Q: What does PBEsol+D3(BJ) give for AlGa₂NAs₂ (P3̄m1, trigonal) (on the lattice of In2AlNAs2)?
A: The electronic density of states near the Fermi level (within about 0.2 eV) is 0.419 states/eV per atom.

Task: estimate the PBEsol result for BiZnTi (I4/mmm, tetragonal).
Answer: electronic density of states near the Fermi level (within about 0.2 eV) 0.650 states/eV per atom

Q: What does optB88-vdW give for FeTe₃ (P2₁/m, monoclinic)?
A: The electronic density of states near the Fermi level (within about 0.2 eV) is 0.732 states/eV per atom.

Q: What does LDA give for W₂TaZrC₄ (C2/m, monoclinic) (at 4.5 GPa)?
A: The electronic density of states near the Fermi level (within about 0.2 eV) is 0.242 states/eV per atom.

Task: estimate the LDA result for LaCuAl2Ga (I4mm) (+1.5% biaxial strain in the (001) plane).
Answer: electronic density of states near the Fermi level (within about 0.2 eV) 0.279 states/eV per atom, total energy per atom referenced to zero strain 3.197 meV per atom and mean in-plane stress σ∥ (positive = tensile) 1.980 GPa

Task: estimate the PBEsol result for Mo₃W₂Nb (100) (Cmmm, orthorhombic) (9.0 Å film).
Answer: electronic density of states near the Fermi level (within about 0.2 eV) 0.743 states/eV per atom

Task: estimate the PBEsol result for HgAg₂Pd₄ (Immm, orthorhombic).
Answer: electronic density of states near the Fermi level (within about 0.2 eV) 0.674 states/eV per atom

Q: What does PBEsol give for Hf2Ge (I4/mcm) (+1.5% uniaxial strain along [001]) (remark: doubtful)?
A: The electronic density of states near the Fermi level (within about 0.2 eV) is 0.410 states/eV per atom.

Q: What does PBEsol give for the (10-11) surface of Mg4Au2In (R-3m) (7.9 Å film) (remark: doubtful)?
A: The electronic density of states near the Fermi level (within about 0.2 eV) is 0.346 states/eV per atom.

Q: What does TM give for Co2GaGe (Fm-3m) (+3% biaxial strain in the (001) plane)?
A: The electronic density of states near the Fermi level (within about 0.2 eV) is 0.379 states/eV per atom, the average electron speed at the Fermi level is 5.102 10⁵ m/s, the spin polarization near EF is 32.50 %, the maximum local spin moment is 0.718 μ_B, the total energy per atom referenced to zero strain is 17.95 meV per atom and the mean in-plane stress σ∥ (positive = tensile) is 7.862 GPa.

Q: What does HSE12 give for Al₄CuPt₂ (P4/mmm, tetragonal)?
A: The electronic density of states near the Fermi level (within about 0.2 eV) is 0.263 states/eV per atom.

Q: What does optB88-vdW give for C11b AlCr₂ (I4/mmm, tetragonal) (at 2 GPa)?
A: The electronic density of states near the Fermi level (within about 0.2 eV) is 0.849 states/eV per atom and the average electron speed at the Fermi level is 2.770 10⁵ m/s.

Task: estimate the WC result for MgCeSn (I4/mmm).
Answer: electronic density of states near the Fermi level (within about 0.2 eV) 3.246 states/eV per atom, spin polarization near EF 77.61 % and maximum local spin moment 0.689 μ_B
In the lab, MgCeSn (Pnma) shows an ordered moment of 1.45 μB (for Ce, 2 K, neutron powder diffraction).

Task: estimate the r2SCAN+SOC result for V₂CSi (Pmn2₁, orthorhombic).
Answer: electronic density of states near the Fermi level (within about 0.2 eV) 0.476 states/eV per atom

Task: estimate the rev-vdW-DF2 result for Pt₂SnS₂Se₄ (P3m1, trigonal) (+1.5% uniaxial strain along [0001], other dimensions held).
Answer: electronic density of states near the Fermi level (within about 0.2 eV) 0.131 states/eV per atom, total energy per atom referenced to zero strain 0.243 meV per atom and uniaxial stress (tension positive) 0.419 GPa

Task: estimate the PBEsol result for MnFe8 (I4/mmm).
Answer: electronic density of states near the Fermi level (within about 0.2 eV) 1.027 states/eV per atom, spin polarization near EF 45.45 %, Voigt–Reuss–Hill shear modulus 110.5 GPa, E_Hill 285.7 GPa, C11 324.6 GPa and C12 186.2 GPa

Task: estimate the PBEsol result for MoTa₇ (100) (I4/mmm, tetragonal) (11.5 Å film).
Answer: electronic density of states near the Fermi level (within about 0.2 eV) 1.202 states/eV per atom

Task: estimate the MS-PBEl result for the (11-20) surface of YbAl2Si2 (P-3m1) (12.4 Å film) (remark: doubtful).
Answer: electronic density of states near the Fermi level (within about 0.2 eV) 0.051 states/eV per atom

Task: estimate the TM result for Ta2RuCo3 (R-3m).
Answer: electronic density of states near the Fermi level (within about 0.2 eV) 1.482 states/eV per atom

Q: What does HSEsol give for In₂Sc₃Se₆ (010) (C2/m, monoclinic) (17.3 Å film)?
A: The electronic density of states near the Fermi level (within about 0.2 eV) is 0.233 states/eV per atom.

Q: What does vdW-DF3-opt1 give for ZnCu₄Hf (F4̄3m, cubic)?
A: The electronic density of states near the Fermi level (within about 0.2 eV) is 0.198 states/eV per atom.

Q: What does PBEsol give for RhFeCrGe (F4̄3m, cubic)?
A: The electronic density of states near the Fermi level (within about 0.2 eV) is 1.084 states/eV per atom, the average electron speed at the Fermi level is 1.411 10⁵ m/s, the spin polarization near EF is 97.78 % and the maximum local spin moment is 2.175 μ_B.

Task: estimate the PBEsol result for Cu₅Ge (R32, rhombohedral) (-0.75% uniaxial strain along [11-20]).
Answer: electronic density of states near the Fermi level (within about 0.2 eV) 0.277 states/eV per atom, total energy per atom referenced to zero strain 0.246 meV per atom and uniaxial stress (tension positive) -0.921 GPa

Task: estimate the MS2 result for MoTiGe₂Si₂ (Amm2, orthorhombic).
Answer: electronic density of states near the Fermi level (within about 0.2 eV) 0.407 states/eV per atom